{"compound": "Ru4AlSi3", "space_group": "No. 229", "method": "DFT-r2SCAN", "calculated band gap [eV]": 0.00}
{"compound": "Sr3Cu2O4Br2", "space_group": "No. 139", "method": "r²SCAN, for the best-conducting or the mean polarisation", "photon energy at which transitions between bands give an ε2 of 1 for the best-conducting or the mean polarisation [eV]": 1.57, "energy of the lowest plasmon for the best-conducting or the mean polarisation [eV]": 1.58}
{"compound": "CsAgFe2Te4", "space_group": "No. 3", "method": "r²SCAN+rVV10", "net magnetic moment [μB/atom]": 0.00}
{"compound": "CuAlO2", "space_group": "No. 166", "method": "DFT-HSE06", "calculated least direct gap [eV]": 3.21}
{"compound": "TlCoF4", "space_group": "P4/mmm", "method": "r²SCAN+U", "density [g/cm³]": 6.03, "energy above competing phases [meV/atom]": 82}
{"compound": "ScCuGe", "space_group": "No. 186", "method": "DFT-r2SCAN", "density [g/cm³]": 6.15, "energy above competing phases [meV/atom]": -73, "cohesive energy [eV/atom]": 4.64, "states at Fermi level [per eV per atom]": 0.12}
{"compound": "Sr2Mn3P3F", "space_group": "No. 129", "method": "r²SCAN+rVV10", "density [g/cm³]": 4.44, "cohesive energy [eV/atom]": 4.44}
{"compound": "NaNO2", "space_group": "Imm2", "method": "DFT-r2SCAN", "remark": "doubtful", "hole mass (harmonic mean over directions) [m_e]": 9.317}
{"compound": "ordered Sc0.75In0.25N", "space_group": "No. 221", "method": "DFT-PBEsol", "transverse speed of sound in a polycrystal [km/s]": 5.050, "elastic Debye temperature [K]": 735.4}
{"compound": "FeCl2", "space_group": "No. 36", "method": "r²SCAN+U+rVV10", "spin polarisation of a current along its best direction [%]": 0.0, "largest altermagnetic splitting [eV]": 0.00, "mean altermagnetic splitting [eV]": 0.000, "lead of the best altermagnetic order over the best other [meV per magnetic atom]": -1.9}
{"compound": "RbKPtP2", "space_group": "No. 63", "system": "element: Rb", "method": "r²SCAN+rVV10, harmonic", "root-mean-square displacement of Rb along one axis at 298 K by r2SCAN with dispersion forces [Å]": 0.163}
{"compound": "CuNi3 (1 1 1) surface", "space_group": "No. 221", "system": "8.1 Å film", "method": "DFT-r2SCAN", "remark": "doubtful", "work function [eV]": 4.99}
{"compound": "Chevrel-phase BaMo6S8", "method": "DFT-r2SCAN", "volume [Å³/atom]": 20.1, "experimental value": "volume 19.54 Å³/atom (177 K, diffraction)"}
{"compound": "SmCd4In", "space_group": "No. 216", "method": "the learned potential PET-OMat, at its own relaxed structure and not DFT's", "volume in a learned potential, at its own relaxed structure [Å³ per atom]": 25.45, "formation energy in a learned potential, at its own relaxed structures [eV per atom]": -0.103, "energy above rivals in a learned potential, at its own relaxed structures [meV per atom]": 166}
{"compound": "TiMo2", "space_group": "No. 139", "method": "EAM (force field)", "volume [Å³/atom]": 16.1}
{"compound": "inverse perovskite K3AuO", "method": "GW (G₀W₀@PBE)", "calculated smallest direct gap [eV]": 0.885}
{"compound": "HfOs2", "space_group": "No. 194", "method": "DFT-r2SCAN", "volume [Å³/atom]": 16.5}
{"compound": "ordered LaAs0.25P0.75", "space_group": "No. 221", "method": "PET-OMAD-S (machine-learned potential)", "transverse speed of sound in a polycrystal [km/s]": 1.802, "elastic Debye temperature [K]": 200.3}
{"compound": "elpasolite Cs2LiYBr6", "method": "r²SCAN+rVV10", "net magnetic moment [μB/atom]": 0.00}
{"compound": "Nb2MoBe2", "space_group": "No. 127", "method": "DFT-r2SCAN", "volume [Å³/atom]": 13.6}
{"compound": "PbI2", "space_group": "No. 51", "method": "DFT-HSE06", "calculated least direct gap [eV]": 2.61, "experimental value": "PbI2 (hexagonal, P-3m1): band gap 2.32 eV (298 K)"}
{"compound": "ZrHg3", "space_group": "No. 221", "method": "PBEsol with the coupling to phonons", "Sommerfeld coefficient γ [mJ/(mol K²)]": 12.20}
{"compound": "LiPtSb", "space_group": "No. 216", "method": "DFT-r2SCAN", "density [g/cm³]": 9.30, "cohesive energy [eV/atom]": 3.93, "states at Fermi level [per eV per atom]": 0.45}
{"compound": "FeBr2", "space_group": "I-42d", "method": "r²SCAN+U+rVV10", "largest atomic moment [μB]": 3.54, "magnetisation [T]": 0.00, "lead of parallel spins over the best other order [meV per magnetic atom]": -25.8, "experimental value": "FeBr2 (CdI2-type, P-3m1): ordered moment 4.4 μB (for Fe); FeBr2 (P-3m1): saturation moment per atom 1.416 μB (in a saturating field, 4.2 K, magnetization above the metamagnetic transition at 3.15 T)"}